Calculated properties

Formula; Space group; System; Functional; Remark; Result; experimental value
NaTbS2; #166; at 300 K; DFT-r2SCAN; -; "median velocity of phonons carrying heat along the worst-conducting direction 2.0 km s⁻¹; median lifetime of phonons carrying heat along the worst-conducting direction 33 ps"; -
Ba2AlMoO6; #139; -; DFT-HSE06; -; calculated VBM–CBM gap 1.39 eV; -
CrB-type NbB(010); -; -; RPBE; -; DFT (RPBE) adsorption energy for H* -0.79 eV; -
BeZnSi2As4; #82; substitutional P on the Si site (PSi), site 2d at 0 0.5 0.75; r2SCAN with HSE06 band edges; -; "(0/+) charge transition level above the VBM 1.35 eV; (0/+) charge transition level below the CBM 0.41 eV; (-/0) charge transition level above the VBM 1.68 eV; (-/0) charge transition level below the CBM 0.08 eV"; -
Fe2AlB2 MAB phase; -; -; DFT-r2SCAN; -; "pressure coefficient dω/dp of the highest optical phonon 4.0 cm-1/GPa; γi of the highest-frequency mode 1.01; minimum of −∂ln ωi/∂ln V over modes with ωi ≥ 50 cm-1 0.95; elastic bulk modulus 229 GPa"; bulk modulus = 162.4 GPa (298 K, mechanical resonance)
BiITe on BiOI; -; -; r2SCAN+rVV10 with HSE06 band edges; this method failed a lab check: barrier for holes; Ev(BiOI) - Ev(BiITe) -1.02 eV; -
Ca2Cu3Mn3Ti2Tc6O24; P1; -; r2SCAN+U; -; "volumetric mass density 5.83 g/cm3; formation energy with respect to competing phases 35 meV per atom"; -
Sc(SO4)(OH); #15; -; DFT-r2SCAN; -; "NN H–O separation 0.97 angstrom; NN S–O separation 1.47 angstrom; NN Sc–O separation 2.07 angstrom"; -
Ba3LaNb3O12; #160; -; DFT-r2SCAN; -; energy offset between the first and second valence bands 0.00 eV; -
Sc2MoRh5B2; #127; -; DFT-r2SCAN; -; "interband part of Im ε(ω) at a photon energy of 0.5 eV 52; interband part of Im ε(ω) at a photon energy of 0.75 eV 37; interband part of Im ε(ω) at a photon energy of 1 eV 25; interband part of Im ε(ω) at a photon energy of 1.25 eV 21; interband part of Im ε(ω) at a photon energy of 1.5 eV 20; interband part of Im ε(ω) at a photon energy of 2 eV 20"; -
Ag3TaS4; P-43m; Ag on Ta's site; r2SCAN+rVV10 with HSE06 band edges; further charges may be stable; "(0/+) charge transition level above the VBM 0.20 eV; (0/+) charge transition level below the CBM 2.58 eV; (-/0) charge transition level above the VBM 0.82 eV; (-/0) charge transition level below the CBM 1.95 eV; (2-/-) charge transition level above the VBM 1.95 eV; (2-/-) charge transition level below the CBM 0.82 eV"; -
AgCd2InSe4; #121; substitutional F on the Se site (FSe); DFT-HSE06; -; "(0/+) charge transition level above the VBM 1.18 eV; (0/+) charge transition level below the CBM 0.01 eV"; -
Al2Si7C7N2; #156; temperature: 300, grain: 20; DFT-r2SCAN; -; c-axis lattice thermal conductivity at 300 K from the Boltzmann transport equation with r2SCAN 194.41 W/m-K; -
AlBrI2; #8; -; PET-OMAD-S+D3(BJ) (machine-learned potential); -; min. optical phonon freq. at Γ (imag. as negative) 34.30 1/cm; -
Hf3Ni2Ir; #65; -; DFT-r2SCAN; -; "unscreened Drude plasma energy 4.09 eV; minimum unscreened ħω_p over polarizations 2.97 eV; lowest volume plasmon energy Ep 16.28 eV; total solar absorptance of an opaque surface 45 %; fraction of daylight transmitted by a 10-nm-thick film 32 %; hyperbolic spectral bandwidth Δ(ħω) 0.00 eV"; -
AuZn; #187; on the lattice of AuAl; HSE12s; -; min. optical phonon freq. at Γ (imag. as negative) 143.7 1/cm; -